Simulation summary

Task: estimate the G0W0 and the Wannier-Mott model, for the lowest exciton, which may be dark or indirect result for γ-CsPbI3 (Pnma) (on the r2SCAN+rVV10 structure) (remark: with the binding by the Wannier–Mott model).
Answer: calculated optical bandgap 2.97 eV

Q: What does r2SCAN with independent particles and HSE06's gap, where absorption reaches 1 per μm give for copper phosphide (CuP2) (#14) (at the r²SCAN equilibrium geometry)?
A: The calculated optical bandgap is 1.91 eV.
Experiment gives it a band gap of 1.55 eV (optical absorption edge at room temperature).

Task: estimate the r2SCAN with independent particles and HSE06's gap, where absorption reaches 1 per μm result for rock-salt CrN (at the r²SCAN equilibrium geometry) (remark: by direct transitions alone, 0.44 eV above the indirect gap).
Answer: calculated optical bandgap 1.91 eV

Q: What does G0W0 and the Bethe-Salpeter equation, for the lowest exciton, which may be dark or indirect give for rock-salt CaO (#225) (at the r²SCAN equilibrium geometry) (remark: estimated for the indirect exciton, with the direct one at 6.37 eV)?
A: The calculated optical bandgap is 5.92 eV.
When it is measured, the band gap is 6.9 eV (direct, optical).

Q: What does r2SCAN+rVV10 with independent particles and HSE06's gap, where absorption reaches 1 per μm give for cesium indium telluride (CsInTe2) (#15) (geometry optimized at the r²SCAN+rVV10 level)?
A: The calculated optical bandgap is 2.40 eV.
When CsInTe2 (I4/mcm) is measured, the band gap is 2.16 eV.